UGeTe (I4/mmm) by DFT-r2SCAN → total magnetic moment per atom 0.00 μ_B/atom
BaV<sub>2</sub>PdO<sub>8</sub> (No. 147), +1% equibiaxial strain in (11-20) by DFT-r2SCAN → strain energy per atom 0.867 meV/atom, average in-plane normal stress (+ tensile, − compressive) 0.975 GPa
beryllium arsenide (Be<sub>3</sub>As<sub>2</sub>) (No. 2) by DFT-r2SCAN → K<sub>0</sub> 83 GPa
Al (Im-3m), at 2.5 GPa by MEAM (force field) → average volume per atom 16.3 A^3/atom; vs lab value: Al (Fm-3m) at ambient pressure: volume 16.41 Å³/atom (diffraction)
Ba<sub>8</sub>NiPdAu<sub>2</sub> (No. 10), (001) face, a half layer of Au termination above 2 Ba by DFT-r2SCAN → E<sub>surf</sub> 0.47 J/m2
AgZn<sub>2</sub>Al<sub>3</sub> (No. 36) by DFT-r2SCAN → imaginary part of the interband dielectric function at 0.5 eV 75, imaginary part of the interband dielectric function at 0.75 eV 51, imaginary part of the interband dielectric function at 1 eV 53, imaginary part of the interband dielectric function at 1.25 eV 56, imaginary part of the interband dielectric function at 1.5 eV 54, imaginary part of the interband dielectric function at 2 eV 42
CoCu2Al4 (Cm), (010) surface, 5.5 Å film by DFT (LDA) → DOS near E<sub>F</sub> (about ±0.2 eV) 0.606 states/eV per atom, spin polarization near the Fermi level -12.74 %, max. atomic spin moment m<sub>s</sub> 0.604 Bohr magnetons
ZrAu<sub>3</sub> (No. 59) by DFT-r2SCAN → calculated VBM–CBM gap 0.00 eV
Na<sub>4</sub>SiSe<sub>4</sub> (No. 62) by r2SCAN+rVV10 → elastic modulus c<sub>11</sub> 29.1 GPa, elastic modulus c<sub>12</sub> 16.1 GPa, elastic modulus c<sub>13</sub> 15.2 GPa, elastic modulus c<sub>22</sub> 38.7 GPa, elastic modulus c<sub>23</sub> 18.3 GPa, elastic modulus c<sub>33</sub> 38.9 GPa
NbNiGa (F-43m), at 600 K by DFT-r2SCAN → size of cubic forces relative to harmonic forces in per cent for classical thermal motion 17, 4ph percentage of the scattering rate of heat-carrying modes 11, percentage of lattice thermal conductivity from wave-like tunnelling 1
Al2Si2O7 (C2/m), holes by r2SCAN+SOC → (PF/τ)_max (300 K) 23 ×10¹⁰ W/(m K² s), (PF/τ)_max (600 K) 29 ×10¹⁰ W/(m K² s), (PF/τ)_max (900 K) 31 ×10¹⁰ W/(m K² s)
K<sub>3</sub>NaMg<sub>2</sub>Pb<sub>2</sub> (No. 6) by DFT-r2SCAN → Pb 6s partial density of states at the Fermi level per eV per Pb atom 0.00, Pb 6p partial density of states at the Fermi level per eV per Pb atom 0.037
C<sub>18</sub>H<sub>12</sub>Br<sub>2</sub> (No. 14) by r2SCAN+rVV10 shifted to the HSE06 gap → calculated absorption edge offset above E<sub>g</sub> 0.12 eV, direct optical absorption onset E<sub>onset</sub> at 10 μm⁻¹ 2.60 eV, absorption coefficient at 589 nm from direct transitions 0.00 per μm, maximum theoretical PV efficiency for a 0.5-micrometer-thick absorber (direct absorption only) 15.8 %
La2Pt4Sn3Sb (P-4m2) by DFT-r2SCAN → La 5d partial density of states at the Fermi level per eV per La atom 0.78, La 4f partial density of states at the Fermi level per eV per La atom 0.13, Pt 5d partial density of states at the Fermi level per eV per Pt atom 0.29, Sn 5s partial density of states at the Fermi level per eV per Sn atom 0.062, Sn 5p partial density of states at the Fermi level per eV per Sn atom 0.42, Sb 5s partial density of states at the Fermi level per eV per Sb atom 0.085
2H-tantalum diselenide (No. 194), under uniaxial strain of -1.6% in the [1-100] direction by rVV10 → wavenumber of the lowest-lying optical phonon at the Brillouin zone centre (negative if imaginary) 15.24 cm⁻¹
KCrO2 (R-3m) by r2SCAN+U → magnitude of C<sub>Q</sub>(Cr) 5.77 MHz, highest pure quadrupole resonance frequency of chromium 2.89 MHz, EFG V<sub>zz</sub> (O) -2.41 ×10²¹ V/m², oxygen electric field gradient (EFG) asymmetry parameter 0.00, magnitude of C<sub>Q</sub>(O) 1.49 MHz, highest pure quadrupole resonance frequency of oxygen 0.448 MHz